r²SCAN and r²SCAN+rVV10 predicts that LiC5H3O4N2·H2O in #1 (remark: signs depend on the cell's orientation) has a Pockels coefficient (r63) of -0.41 pm/V, a Pockels coefficient (r61) of 0.38 pm/V, a Pockels coefficient (r42) of -0.33 pm/V, a Pockels coefficient (r41) of -0.31 pm/V, a Pockels coefficient (r51) of -0.30 pm/V and a Pockels coefficient (r52) of -0.24 pm/V.

r²SCAN predicts that Sc5AsSe4 in #71 has a nearest neighbours (Sc–As) of 2.67 Å and a nearest neighbours (Sc–Se) of 2.73 Å.

r²SCAN gives KCuAl2Te4 in #142 a computed band gap of 2.03 eV.

r²SCAN+rVV10 with HSE06 band edges predicts that Si on Al's site in InAl4Sb5 in Imm2 (site 4d at 0 0.4 1.0, in the growth that favours it most) has a formation energy with Fermi level at valence band top (charge +1) of 0.18 eV, a formation energy with Fermi level at valence band top (charge 0) of 1.47 eV, a formation energy with Fermi level at valence band top (charge -1) of 2.78 eV, a formation energy with Fermi level at valence band top (charge -2) of 4.78 eV and a formation energy with Fermi level at valence band top (charge -3) of 6.48 eV.

r²SCAN predicts that Hf6PtAl2 in P-62m has a lattice constant a of 7.917 Å, a lattice constant c of 3.338 Å, a density of 12.10 g/cm³ and a mean distance to the nearest neighbour of 2.830 Å. In the lab, it shows a = 7.905, c = 3.344 Å (polycrystal, X-ray powder diffraction).

HSE06+D3 gives C20H17N3O3 in #1 (P = 2 GPa) a longest distance from H to its first shell of neighbours of 1.092 Å and a change in volume of -10.93 %.

GGA-PBEsol predicts that MgBeMn2Te4 in #160 (remark: not the ground state) has a bulk modulus of 43 GPa.

HSE06 with independent particles predicts that Cs2KMoCl6 in #225 has a Abbe number on HSE06's bands of 36.0, an electronic permittivity by independent particles on HSE06's bands of 2.83 and an absorption coefficient at 193 nm on HSE06's bands of 42.99 per μm.

GGA-PBEsol gives LaCuAl in #189 a phonon-limited resistivity at 300 K of 94.7 μΩ cm.

GGA-PBEsol gives MgCd2Sc6Al3 in C2/m (on the lattice of MgCd2Sc6In3) a density of states within about 0.4 eV of the Fermi level of 0.751 states/eV per atom, a shear modulus (Hill average) of 33.80 GPa, a Young's modulus (Hill average) of 84.67 GPa, a Poisson's ratio (Hill average) of 0.252, a longitudinal speed of sound in a polycrystal of 5.144 km/s and a transverse speed of sound in a polycrystal of 2.960 km/s.

GGA-PBEsol gives NaMg2AlS4 in #121 a volume of 22.5 Å³/atom.

HISS predicts that Cu3O in #162 (P = 6 GPa) (remark: doubtful) has a computed band gap of 0.71 eV.

r²SCAN gives YFe2Co9 in #127 a site moments (Y) of -0.27 μB and a site moments (Fe) of 3.13 μB.

GGA-PBEsol predicts that Ta3W2Mo3 in #47 has a reflectance at 589 nm of 53.29 % and a refractive index at 193 nm of 1.048.

r²SCAN predicts that Ba2MgRh2 in #71 has a mean interband ε2 from 800 to 2500 nm of 18.

r²SCAN+SOC predicts that ordered PbSnS0.5Se1.5 in #25 (uniaxial [010] strain of -0.75%) has a volume of 27.7 Å³/atom.

r²SCAN+rVV10 shifted to the HSE06 gap predicts that K2[B(OH)3](C2O4) in Pnma has an onset of direct absorption at 1 per μm of 6.48 eV, a computed onset above band gap of 1.17 eV, an onset of direct absorption at 10 per μm of 6.59 eV, a direct absorption at 589 nm of 0.00 per μm and an efficiency of an ideal solar cell 0.5 μm thick by direct absorption of 0.0 %.

r²SCAN predicts that LuU4O4S5 in #139 has a site moments (O) of -0.03 μB.

r²SCAN gives Y6BiAs3S2 in #12 a field gradient Vzz (Bi) of 5.25 ×10²¹ V/m², a field gradient's asymmetry (Bi) of 0.41, a quadrupole coupling size (Bi) of 53.6 MHz, a highest NQR line (Bi) of 8.81 MHz, a field gradient Vzz (S) of 0.73 ×10²¹ V/m² and a field gradient's asymmetry (S) of 0.60.

r²SCAN+U gives In3CrO6 in P21/c a largest spin moment within a sphere of 2.42 μB and a best other order less best altermagnet of -0.6 meV per magnetic atom.

r²SCAN gives LaSc4Cu5 in #123 an electrons per atom (filled shells, Cu 3d) of 9.7 and a band centre from the Fermi level (filled shells, Cu 3d) of -3.30 eV.

HSE06 + spin-orbit coupling gives holes in Pd(NO3)2 in #14 a highest power factor over relaxation time (300 K) of 14 ×10¹⁰ W/(m K² s), a highest power factor over relaxation time (600 K) of 22 ×10¹⁰ W/(m K² s) and a highest power factor over relaxation time (900 K) of 24 ×10¹⁰ W/(m K² s).

GGA-PBEsol predicts that Ta3AlC2 MAX phase (uniaxial [1-100] strain of +0.5%) has a lowest optical phonon at the zone centre (negative if imaginary) of 49.72 cm⁻¹.

r²SCAN+rVV10 gives amorphous Sb34In11Te55 (remark: a learned potential made the glass) an electronic dielectric constant of 19.5 and a static dielectric constant of 49.2.